Simulation summary

formula & symmetry & system & measured & functional & remark & result \\
\hline
ordered BaNiGa$_{1.5}$Al$_{0.5}$ & #8 & - & - & DFT-r2SCAN & - & density 5.90 g/cm³; energy above competing phases 76 meV/atom; cohesive energy 3.64 eV/atom; states at Fermi level 0.57 per eV per atom \\
hcp Mg & #194 & - & - & DFT-r2SCAN & doubtful & mean Fermi velocity 9.238 10⁵ m/s \\
Fe3InSnS2 & R-3m & - & - & DFT-r2SCAN & - & density 6.51 g/cm³; energy above competing phases 126 meV/atom; cohesive energy 3.89 eV/atom; states at Fermi level 0.34 per eV per atom \\
Hf$_3$S$_4$Se$_2$ & #8 & freestanding sheet, thickness of 2 layers & - & PET-OMAD-S+D3(BJ) (machine-learned potential) & - & cleavage energy 0.71 J/m2 \\
LiFeF$_4$ & #13 & - & - & r2SCAN+U & - & density 3.60 g/cm³; energy above competing phases 2 meV/atom \\
Mn$_2$O$_3$ & #15 & - & Mn2O3 (bixbyite, Tl2O3 type, Ia-3): density = 5.032 g/cm³ (298 K, X-ray density) & r2SCAN+U+rVV10 & - & density 5.07 g/cm³ \\
Ge4As2Te7 & R-3m & - & - & r2SCAN+rVV10 & - & mean electron mass 0.16 m_e \\
LiCdP & F-43m & on the lattice of LiZnP & - & PET-OMat-S+D3(BJ) (machine-learned potential) & without LO-TO splitting & top optical phonon 421 cm-1 \\
La$_4$N$_2$Te$_3$ & #12 & - & - & DFT-r2SCAN & - & net moment 0.00 μB/atom \\
YCdTe & #129 & - & - & DFT-r2SCAN & - & density 6.56 g/cm³; energy above competing phases 143 meV/atom; cohesive energy 3.43 eV/atom; states at Fermi level 0.57 per eV per atom \\
zincblende GaP & #216 & biaxially strained by -2% in the (111) plane & unstrained GaP (zincblende, F-43m): band gap = 2.25 eV (indirect) & GLLB-SC & - & computed band gap 2.25 eV \\
MgPt$_2$Ga & #139 & - & - & DFT-r2SCAN & - & density 13.46 g/cm³; cohesive energy 4.78 eV/atom; states at Fermi level 0.20 per eV per atom \\
YCu3S3 & R-3 & - & YCu3S3 (trigonal, P-3): density = 4.7 g/cm³ (pycnometric) & DFT-r2SCAN & - & density 5.10 g/cm³; energy above competing phases -3 meV/atom; cohesive energy 4.54 eV/atom \\
LaCoC & #131 & - & - & DFT-r2SCAN & - & volume 17.6 Å³/atom \\
ScYGaN$_3$ & #156 & - & - & DFT-PBE & - & computed band gap 0.80 eV \\
ThCo$_2$B$_2$ & #139 & - & - & DFT-PBE & - & density 9.73 g/cm³; energy above competing phases -47 meV/atom; cohesive energy 6.31 eV/atom; states at Fermi level 0.36 per eV per atom \\
chalcopyrite CuGaS$_2$ & #122 & - & band gap = 2.49 eV & DFT-HSE06 & - & computed band gap 2.14 eV \\
rocksalt BaS & #225 & biaxially strained by -0.8% in the (110) plane & unstrained BaS (rock salt, Fm-3m): band gap = 3.78 eV (indirect) & revTPSS & - & computed band gap 2.21 eV \\
4H-Ag & P63/mmc & - & - & DFT (LDA) & - & density of states within about 0.2 eV of the Fermi level 0.268 states/eV per atom; mean Fermi velocity 13.73 10⁵ m/s \\
Ta$_2$Co$_3$Si & #194 & - & - & DFT-r2SCAN & - & density 12.55 g/cm³; energy above competing phases 11 meV/atom; cohesive energy 6.19 eV/atom; states at Fermi level 0.91 per eV per atom \\
KAu$_5$ & #191 & - & volume = 20.75 Å³/atom (diffraction) & r2SCAN+rVV10 & - & volume 21.0 Å³/atom \\
rhombohedral YOF & R-3m & - & - & PET-OMAD-S (machine-learned potential) & without LO-TO splitting & top optical phonon 461 cm-1 \\
NaNGeO & R3m & - & - & WC & - & hole mass (harmonic mean over directions) 1.314 m_e \\
ThMn$_2$GaGe & #129 & - & - & LDA, by a search for non-collinear orders & - & net moment with spins free to turn 0.00 μB per formula unit \\